Formula, Symmetry, Case, Method, Remark, Result, expt.
Pb₃O(OH)₂I₂, C2/m, -, r2SCAN meta-GGA, -, mean Pb Bader volume 25.5 Å^3; mean O Bader volume 15.7 Å^3; mean H Bader volume 4.0 Å^3; mean I Bader volume 50.1 Å^3, -
AgMnH₂Cl₈, C2/m, -, r2SCAN+U+rVV10 shifted to the HSE06 gap, -, n(0) 2.38; optical permittivity ε_opt 5.67; refractive index n (λ = 589 nm) 1.73; long-wavelength birefringence 0.846; birefringence at 589 nm 1.522; direct-transition absorption onset at α = 1 × 10⁴ cm⁻¹ 1.60 eV, -
YScInN3, P3m1, -2.25% biaxial strain in the (10-10) plane, DFT (PBEsol), -, strain energy 16.36 meV/atom; mean in-plane stress σ_∥ (positive = tensile) -9.370 GPa, -
BaBi₂HfO₆, R3, +0.75% [0001]/[11̄00] shear strain, r2SCAN meta-GGA, doubtful, average electron effective mass 0.87 m0, -
C7H13N3O3, P21, -, r2SCAN+rVV10, -, elastic stiffness constant C44 2.6 GPa; elastic stiffness constant C55 13.6 GPa; elastic stiffness constant C66 3.0 GPa; elastic stiffness constant C15 -1.4 GPa; elastic stiffness constant C25 1.5 GPa; elastic stiffness constant C35 -2.6 GPa, -
Li₇Pb₂, P3̄m1, -, r2SCAN meta-GGA, -, volume per atom 18.5 Å^3/atom, volume = 18.66 Å³/atom (diffraction)
CaSi on an AlP (001) substrate, -, -, r2SCAN with HSE06 band edges, this method failed a lab check: a barrier's change between two contacts on one III–V crystal; this method failed a lab check: a barrier's change between two nitrides or other such compounds on Si or Ge, n-type Schottky barrier 0.51 eV; p-type Schottky barrier 1.75 eV, -
69.4HfO₂–17.6Al₂O₃–12.9TiO₂ glass (mol%), -, -, r2SCAN+rVV10, a learned potential made the glass, Cahill-Watson-Pohl minimum thermal conductivity at T = 300 K 1.0 W/m·K; high-temperature limit of the Cahill-Pohl minimum thermal conductivity 1.1 W/m·K; longitudinal elastic wave speed 5.22 km/s; shear wave velocity 2.75 km/s, -
ordered W₀.₇₅Mo₀.₂₅STe, P3m1, (0001)-plane biaxial strain: -3%, DFT-LDA, -, volume per atom 19.3 Å^3/atom, -
GeSiS3, P21/c, -, r2SCAN+rVV10, -, rms atomic displacement of germanium per Cartesian direction at 298 K 0.139 Å; rms atomic displacement of silicon per Cartesian direction at 298 K 0.108 Å; rms atomic displacement of sulfur per Cartesian direction at 298 K 0.125 Å, -
KTl₂AgF₈, Pmmm, -, r2SCAN meta-GGA, -, average K Bader charge 0.89 e; average Tl Bader charge 1.97 e; average Ag Bader charge 0.83 e; average F Bader charge -0.71 e, -
covellite CuS, -, -, r2SCAN meta-GGA, -, average Cu Bader charge 0.56 e; average S Bader charge -0.56 e, -
ScRh₂Sn₂, Pmmn, -, r2SCAN meta-GGA, -, bulk elastic modulus 131 GPa, -
LaInS3, Pnma, "La vacancy, in the growth that favours it most", r2SCAN with HSE06 band edges, further charges may be stable, defect formation enthalpy with the Fermi energy at midgap 0.93 eV, -
GaAl3N2P2, P3m1, -, HSE06 hybrid DFT, -, lowest ω_opt(Γ) (< 0 if imaginary) 82.75 cm^-1, -
Ge₂SiO₆, P4₂/mnm, -, r2SCAN meta-GGA, -, enthalpy of formation -2.16 eV/atom, -
V₅NbC₂N₄, Amm2, -, r2SCAN meta-GGA, -, density ρ 6.122 g/cm^3; mean NN distance 1.975 Å; a-axis length 5.427 Å; cell parameter along the b axis 8.578 Å; c 4.984 Å; average distance from the V site to the atoms in its nearest-neighbour shell 2.025 Å, -
Al3Rh2, P-3m1, -, TM, -, volume per atom 15.2 Å^3/atom, -
Cs₂PIBr₆, Fm3̄m, -, r2SCAN+rVV10, -, enthalpy of formation -0.95 eV/atom, -
RaCe2EuO6, Pmc21, -, r2SCAN meta-GGA, -, plasma frequency 0.12 eV; √⟨v_F²⟩ 0.10 ×10⁵ m/s; product of electrical resistivity ρ and carrier mean free path λ 340 ×10⁻¹⁶ Ω m²; minimum unscreened plasma frequency 0.08 eV; largest intraband plasma frequency 0.17 eV; electrical resistivity times electron mean free path (ρ·λ) for transport along the best axis 183 ×10⁻¹⁶ Ω m², -
Bi3Ir3O11, Pn-3, -, r2SCAN meta-GGA, -, enthalpy of formation -1.10 eV/atom, -
Cu₃(PO₄)₂, P3̄m1, -, HSE06 hybrid DFT, -, calculated energy gap 3.40 eV, -
NbRuSi, Ima2, -, r2SCAN meta-GGA, -, DOS(E_F) 0.63 per eV per atom, -
Sr₃Zn₄Al₄, I4̄3m, -, r2SCAN meta-GGA, -, mean Sr Bader volume 21.2 Å^3; mean Zn Bader volume 30.3 Å^3; mean Al Bader volume 17.2 Å^3, -